Q: What does r2SCAN give for H in Al at 600 K?
A: The GB segregation free energy is -0.218 eV, the GB segregation energy at the energetically preferred site is -0.359 eV and the lattice volume expansion per solute atom is 4.23 Å^3.

Task: estimate the PBEsol+DMFT result for PtMo3B4 (No. 47).
Answer: largest persistent d-electron local moment in the paramagnet 0.096 μ_B, largest unscreened (instantaneous) d-shell local moment 1.739 μ_B and mass enhancement m*/m 1.088

Q: What does r2SCAN give for NiHfGe (No. 62)?
A: The unit-cell edge length a is 6.482 Å, the b-axis length is 3.844 Å, the lattice constant c is 7.258 Å, the mass density is 11.38 g/cm3, the mean nearest-neighbour distance is 2.501 Å and the minimum nearest-neighbour distance for Ni is 2.395 Å.
In experiments on it, a = 6.5, b = 3.81, c = 7.29 Å (quoted from experiment, on the paper's own axes).

Task: estimate the r2SCAN+rVV10 result for Sc2YTe4 (No. 63).
Answer: formation energy from the elements -1.48 eV/atom

Q: What does r2SCAN give for ruthenium-99 Mössbauer spectra of orthorhombic Ru2Ge3?
A: The mean IS (vs. metallic Ru) is -0.54 mm/s.

Task: estimate the r2SCAN+rVV10 result for Bi2AsS2 (No. 12).
Answer: average Bi vibrational frequency ωav 76 cm^-1, average As vibrational frequency ωav 163 cm^-1 and average S vibrational frequency ωav 207 cm^-1

Task: estimate the r2SCAN+rVV10 result for P4/nmm Ta2Se(001) on top of P63/mmc Tb(10-11).
Answer: work of interfacial separation 1.79 J/m2, shortest interatomic distance across the interface 2.81 Å and contact potential difference V_CPD 0.610 eV

Task: estimate the r2SCAN result for CaNi6In6 (Immm).
Answer: relative change in magnetic moment per unit volumetric strain, (dM/M)/(dV/V) 10.0 and bulk modulus 113 GPa

Q: What does G₀W₀@r2SCAN (with r2SCAN's spin-orbit coupling added) give for HgAg2SiTe3Se (No. 8)?
A: The calculated direct bandgap Eg,dir (G0W0 with SOC) is 0.91 eV and the calculated ΔEg (direct minus fundamental, SOC-corrected G0W0) is 0.00 eV.

Task: estimate the r2SCAN result for TiMn2B2 (I4/mmm).
Answer: absorption cross section per unit volume of a small sphere in water from 400 to 700 nm 10 μm²/μm³ and absorption cross section per unit volume of a small sphere in water from 700 to 1350 nm 3.7 μm²/μm³

Task: estimate the r2SCAN+U+rVV10 result for alpha-CrF4.
Answer: ratio of bulk to shear moduli (K/G) 1.32, compressional wave velocity 4.47 km s⁻¹, transverse speed of sound 2.74 km s⁻¹, average acoustic velocity 3.03 km s⁻¹, characteristic Debye temperature Θ 395 K and κ_min 1.1 W m-1 K-1

Task: estimate the r2SCAN+U shifted to the HSE06 gap result for SnFeMg30O32 (No. 123).
Answer: real part of the refractive index at 589 nm with the electric field perpendicular to c 1.83 and index of refraction for c-polarized light (589 nm) 1.89

Q: What does r2SCAN give for In3Ho (No. 221)?
A: The L* is 88, the a* value is -1, the CIELAB b* is 2 and the C*ab is 3.

Q: What does r2SCAN give for Gd5O10Te2Cl3 (No. 12)?
A: The Vzz at the Te nucleus is -49.0 ×10²¹ V/m² and the Te-site field-gradient asymmetry parameter is 0.16.

Task: estimate the r2SCAN result for La3SnO6 (Cmc21).
Answer: real part of the dielectric constant at a wavelength of 633 nm 3.0 and dielectric loss factor ε″ at 633 nm wavelength 1.1

Q: What does LDA+U give for Mo2CaO5 (No. 11) (biaxially strained by +3% in the (100) plane)?
A: The electronic density of states near the Fermi level (within about 0.4 eV) is 0.462 states/eV per atom.

Task: estimate the r2SCAN result for Au6ZnGa2 (C2/m).
Answer: distance between the nearest gold and gallium atoms 2.54 Å and distance between the nearest gold and zinc atoms 2.58 Å

Q: What does r2SCAN+rVV10 give for Bi2Pd2Eu (No. 129)?
A: The Bi 6s-band center vs. EF (occupied states) is -11.26 eV, the electron occupation of the 6p subshell per bismuth atom is 3.3 and the Bi 6p-band center vs. EF (occupied states) is -3.20 eV.

Task: estimate the r2SCAN+rVV10 result for ErNaCl4 (No. 13).
Answer: ratio of bulk to shear moduli (K/G) 2.29, compressional wave velocity 3.35 km s⁻¹, transverse speed of sound 1.76 km s⁻¹, average acoustic velocity 1.97 km s⁻¹, characteristic Debye temperature Θ 197 K and κ_min 0.43 W m-1 K-1

Task: estimate the r2SCAN result for Sn3Ir2La4Ge2 (No. 12).
Answer: Im ε_inter at ħω = 3 eV 13 and Im ε_inter at ħω = 5 eV 8.7

Q: What does r2SCAN give for the (001) surface of CoAsS (No. 29) (outermost layer S, subsurface Co)?
A: The work function Φ is 5.06 eV.

Task: estimate the BEEF-vdW result for Sc4AgNi2Zn (R-3m).
Answer: formation energy from the elements -0.37 eV/atom

Q: What does r2SCAN with HSE06 band edges give for Sn_Bi in Bi2Ba2O7 (No. 74) (Wyckoff 4d, x = 0.25, y = 0.25, z = 0.75, chemical potentials from the competing phases the host would decompose into)?
A: The defect formation energy at the valence band maximum (q = -1) is 2.31 eV.

Q: What does r2SCAN+D3(BJ) give for Ti_Nb in VNbO5 (No. 12) (1 in every 6 substituted)?
A: The net spin magnetic moment per cell is 1 μ_B and the largest on-site spin moment is 0.715 μ_B.

Task: estimate the r2SCAN result for Rh2Tl2O7 (No. 227).
Answer: mass density 9.22 g/cm3, energy above the convex hull of competing phases -15 meV/atom, cohesive energy 4.06 eV/atom and N(EF) 0.27 per eV per atom

Task: estimate the r2SCAN result for ScY3P4 (No. 65).
Answer: mean imaginary part of the interband dielectric function from 800 to 2500 nm 6.8

Task: estimate the r2SCAN result for the (10-11) surface of hexagonal Sc3In (P63/mmc) (ending in 2 Sc over ScIn).
Answer: outward shift δz of outer Sc atoms with respect to mid-slab -0.13 Å

Q: What does LDA give for Tl2TaTi3C2 (No. 156) (remark: doubtful: it includes the strain energy of another functional's geometry)?
A: The formation energy from the elements is -0.63 eV/atom.

Task: estimate the r2SCAN+rVV10 result for CuBaSb (No. 187).
Answer: mean Ba Bader volume 28.2 Å^3, mean Cu Bader volume 21.0 Å^3 and mean Sb Bader volume 36.8 Å^3

Q: What does MEAM (force field) give for NiV4 (No. 12) (remark: without LO-TO splitting)?
A: The highest Γ-point phonon frequency is 317 cm^-1.

Task: estimate the r2SCAN result for Sc3Pd2Al3 (P-62m).
Answer: electron occupation of the 3d subshell per scandium atom 1.8, Sc 3d-band center vs. EF (occupied states) -2.17 eV, electron occupation of the 4d subshell per palladium atom 9.3, Pd 4d-band center vs. EF (occupied states) -3.94 eV, electron occupation of the 3p subshell per aluminum atom 2.4 and Al 3p-band center vs. EF (occupied states) -2.54 eV

Q: What does HSE06 give for the (101) surface of Ni4Nb2O9 (Pbcn) (ending in O (out of 5 O) over O, Ni, 4 O (out of 5 O), Nb, Ni, Ni2Nb, 6 O, Ni2Nb, Ni, Nb and 5 O, from the bulk band edges)?
A: The valence band maximum below the vacuum level is 7.74 eV.